Q: What does r²SCAN give for orthorhombic CrK3Mn2P3 (Pmmn)?
A: The ρ is 3.03 g/cm3, the cohesive energy of the solid is 3.13 eV per atom and the total DOS at the Fermi energy is 0.328 per eV per atom.

Q: What does DFT-LDA give for a neutral Ge-on-Si antisite in GeSiO4 (I-4) (30-atom cell)?
A: The computed widest DOS gap near the Fermi level E_F is 4.292 eV and the computed E_LUMO − E_HOMO is 4.292 eV.

Q: What does SevenNet-0+D3(BJ) (machine-learned potential) give for tetragonal InO6Sr2Ta (P4/mmm)?
A: The elastic stiffness coefficient c44 is 47.73 GPa, the ν_VRH is 0.295, the polycrystalline longitudinal elastic wave velocity v_l is 6.051 km/s, the speed of sound (shear waves, polycrystal) is 3.265 km/s and the Debye temperature from elastic wave velocities is 451.5 K.

Task: estimate the a Pourbaix diagram (r2SCAN, with tabulated energies of ions and oxides) result for HfIr3B4 (P63/m) (pH: 7).
Answer: Pourbaix decomposition energy at pH 7 and 0 V 1.75 eV per atom, dissolved plus gaseous atom fraction on an O- and H-free basis (pH = 7, E = 0 V) 50 % and volume of O-bearing solid corrosion products normalized to the volume of material consumed (pH 7, 0 V) 0.4

Task: estimate the r²SCAN result for monoclinic O5SiSrTi (C2/c).
Answer: modulus of rigidity (G) 61 GPa and Young modulus 159 GPa

Q: What does PBE, for the best-conducting or the mean polarisation give for orthorhombic IrLuSi (Pnma) (wavelength: 633, thickness: 10)?
A: The lowest plasmon energy (best-conducting or mean polarization) is 18.12 eV.

Task: estimate the r²SCAN result for CaCuGa3 (I4mm).
Answer: bandwidth of hyperbolic dispersion 0.00 eV, CIELAB chroma C*_ab 4, CIE 1976 lightness (L*) 81, CIELAB a* -1, b* (yellowness/blueness) 3 and smallest eigenvalue of the plasma frequency tensor 6.32 eV

Task: estimate the PBEsol, for the best-conducting or the mean polarisation result for orthorhombic ClSZr (Pmmn) (wavelength: 633, thickness: 10).
Answer: lowest plasmon energy (best-conducting or mean polarization) 2.20 eV

Q: What does Boltzmann equation in r2SCAN+rVV10 give for hexagonal ClErO (P63mc) (temperature: 300)?
A: The lattice thermal conductivity (κ_xx + κ_yy + κ_zz)/3 at 300 K (r2SCAN, BTE) is 13.42 W/mK, the r2SCAN BTE phonon thermal conductivity κ_ph in the direction of poorest heat conduction at 300 K is 1.70 W/mK, the ratio of the largest to the smallest principal lattice thermal conductivity at 300 K in r2SCAN with van der Waals interactions is 11.4, the mode-averaged phonon linewidth normalized by frequency at 300 K in r2SCAN with van der Waals corrections is 1.0 % and the coherence fraction κ_C/(κ_P + κ_C) at 300 K from r2SCAN BTE calculations is 1 %.

Q: What does HSE give for BeCO3·H2O (Pc)?
A: The computed band gap is 7.0 eV.

Q: What does r²SCAN give for hexagonal Mn2SSe (P-6m2)?
A: The ρ is 4.99 g/cm3, the energy above the lowest-energy combination of other phases is 35 meV per atom and the cohesive energy of the solid is 3.98 eV per atom.

Q: What does r²SCAN give for CF-type Al2CaO4?
A: The E_form is -3.3 eV per atom.
Experimentally, Al2CaO4 (monoclinic, P21/c) has a formation enthalpy of -3.439 eV/atom.